AgCoO2(10-10) (P63/mmc)/SiGe(110) (F-43m) junction by r2SCAN+rVV10 with HSE06 band edges -> valence band offset (AgCoO2 relative to SiGe) -1.54 eV, conduction band offset (AgCoO2 relative to SiGe) 0.248 eV
Ti4Fe5Ga [P4/mmm] by GGA-PBEsol -> B_0 211 GPa
Li5MgAl3TiF20 [Cmm2] by r²SCAN -> ρ_calc 3.15 g cm⁻³, E_hull (compound itself excluded from the hull) 20 meV per atom, E_coh per atom 5.02 eV per atom
ZrCuAuAl [P-6m2] by r²SCAN -> real part of the dielectric function at 633 nm 9.7, dielectric loss factor ε″ at 633 nm wavelength 20
CuAsF5 [C2/c] by r2SCAN+D3(BJ) (remark: not the ground state) -> max. atomic spin moment m_s 0.788 μ_B
CuMn4O8 [C2/m] by r2SCAN+U -> effective hole mass along a direction tilted 13° from the normal to the a–b plane 1.3 m0, hole mass along the b-axis 3.2 m0, hole effective mass at 13° from the a axis 5.3 m0
MgGa2SnN4 [I-42m], (110) surface, ending in Ga2N2 over MgSnN2, from the bulk band edges by HSE -> E_vac − E_VBM 6.8 eV
Rh2AgSn2 [P4/mbm], (100) surface, 11.3 Å film by MACE-MPA-0 (machine-learned potential) -> E_surf 1.2 J m-2
MgPd2Sb [P4/mmm] by r²SCAN -> reflectivity (450 nm) 44 %, reflectivity (550 nm) 48 %, reflectivity (633 nm) 58 %, reflectivity (650 nm) 60 %
SiAsSe [Pnna], 300 K by r2SCAN+rVV10 -> intragranular κ_lat along the a axis (grain size 100 nm) 4.8 W/m·K, grain-interior phonon thermal conductivity parallel to b at 100 nm grain size 4.8 W/m·K, intragranular κ_lat along the c axis (grain size 100 nm) 0.57 W/m·K
K3GaF6 [I4/m] by r²SCAN -> volume per atom 16 Å^3/atom [experiment: K3GaF6 (Fm-3m): volume 16.26 Å³/atom (diffraction)]
Cu5Sn [R32], +2.25% shear strain between [1-100] and [0001] by r²SCAN -> average nearest-neighbor distance 2.594 angstrom, min. Cu–1NN distance 2.568 angstrom, d_max from Cu to its first coordination shell 2.704 angstrom
Ti5FeNi4 [P4/mmm] by r²SCAN -> shear modulus G 51.4 GPa, E 138 GPa, Poisson's ratio ν 0.35, ρ_calc 6.59 g cm⁻³, bulk modulus 149 GPa, universal anisotropy index (5G_V/G_R + K_V/K_R − 6) 0.07
scheelite-type yttrium arsenate by r²SCAN -> κ_L along a at 300 K (BTE, r2SCAN) 12.98 W/m·K, lattice thermal conductivity along the b axis at 300 K (BTE, r2SCAN) 12.98 W/m·K, κ_ph ∥ c (300 K, BTE, r2SCAN) 8.85 W/m·K, Λ_50 at 300 K (phonon BTE, r2SCAN) 29.3 nm, directionally averaged lattice thermal conductivity κ_l at 300 K for a monoisotopic composition (Peierls–Boltzmann equation, r2SCAN) 11.61 W/m·K, Γ_4ph/Γ_total of heat-carrying phonons at 300 K (r2SCAN, BTE) 2.7 %
monoclinic hafnium oxide, F–C complex (F_i–C_O) by HSE (remark: C_O–F_i(+5) can rearrange into a lower defect; C_O–F_i(+5) may not be converged; C_O–F_i can rearrange into a lower defect; the host may rearrange around C_O(+6); C_O(+6) may not be converged; F_i(+1) can rearrange into a lower defect; F_i can rearrange into a lower defect) -> E_bind (Fermi level at the host's own trapped hole's level, > 0 is attractive) -0.08 eV
Y3Cu3Sb4 [I-43d] by r²SCAN -> E_f -0.8 eV per atom